At the DFT (PBEsol) level, YFeO3 (R-3c) (on the lattice of YAlO3) shows a calculated band gap of 0.00 eV. Experiment gives unstrained YFeO3 (Pnma) a band gap of 2.6 eV.

According to DFT (r2SCAN), Pr2CoScO6 (P21/c, No. 14) (remark: 4f moments left out) has a magnetic moment per atom of 0.00 μ_B/atom.

According to DFT (PBEsol), dhcp La has a density ρ of 6.805 g cm⁻³, an average nearest-neighbor distance ⟨dNN⟩ of 3.616 Å, a lattice constant a of 3.649 Å, a c of 11.76 Å and an average distance from the La site to its 12 nearest neighbors of 3.633 Å. Measurements on it find a density of 6.145 g/cm³ (at STP) and a = 3.77, c = 12.131 Å (hexagonal).

According to DFT (r2SCAN), Mg4B6O13 (I-43m, No. 217) has a cell volume per atom of 9.1 Å3/atom.

According to r2SCAN+rVV10, KSbP2S6 (P21, No. 4) has a shear modulus of elasticity of 11.9 GPa and a Young's modulus of elasticity of 30.2 GPa.

At the DFT (PBE) level, substitutional Se on the As site (site 3 of 5) in Ga3Al3As5Sb (P3m1, No. 156) (site fraction 1/15) shows a calculated occupied-unoccupied gap of 0.000 eV.

According to r2SCAN+rVV10, Cu4NbS4Cl (C2) has a density ρ of 4.33 g cm⁻³ and an energy above the convex hull of competing phases of 1 meV/atom.

According to revPBE, L12 Fe3Ga (Pm-3m) has a cell volume per atom of 12.6 Å3/atom. Measurements on it find a volume of 12.67 Å³/atom (diffraction).

According to PBEsol on HSE06 bands + spin-orbit coupling, AlSb (+3% uniaxial deformation along [110]) has a spherically averaged electron mobility μn (300 K) of 230.6 cm²/(V s), a μn (∥ stress, 300 K) of 518.9 cm²/(V s), a mean electron mobility transverse to the applied stress at 300 K of 86.40 cm²/(V s), a μh (300 K, directional average) of 1011 cm²/(V s), a 300 K mobility of holes in the loading direction of 478.2 cm²/(V s) and a μp (⊥ stress, avg., 300 K) of 1278 cm²/(V s). Experiment gives unstrained AlSb (ZnS type, F-43m) an electron mobility of 200 cm²/(V s). Experiment gives unstrained AlSb (cubic, F-43m) a hole mobility of 400 cm²/(V s).

According to DFT (r2SCAN), the (010) surface of La2CuGaSi (Cmcm) has a vacuum work function of 2.46 eV.

At the DFT (r2SCAN) level, TiP-type ZrP shows a magnetic moment per atom of 0.00 μ_B/atom.

According to DFT (PBE), ScTaO4 (I-4m2, No. 119) (using the YTaO4 cell parameters) has an orientationally averaged effective hole mass (harmonic average) of 4.394 m₀.

At the hybrid DFT (HSE06) level, MgB2O4 (P21/c, No. 14) shows a calculated band gap of 6.50 eV.

According to DFT (r2SCAN), MnTcO3 (R-3, No. 148) has a density ρ of 6.00 g cm⁻³, an energy above the convex hull of competing phases of 11 meV/atom and a cohesive energy of 5.40 eV/atom.

At the DFT (PBEsol) level, NbCoP2 (P-6m2, No. 187) shows a density ρ of 6.56 g cm⁻³ and a DOS(EF) of 0.46 per eV per atom.

At the DFT (r2SCAN) level, TiRuGe (Ima2, No. 46) shows a density ρ of 8.28 g cm⁻³, an energy above the convex hull of competing phases of 7 meV/atom, a cohesive energy of 5.68 eV/atom and a DOS(EF) of 0.30 per eV per atom.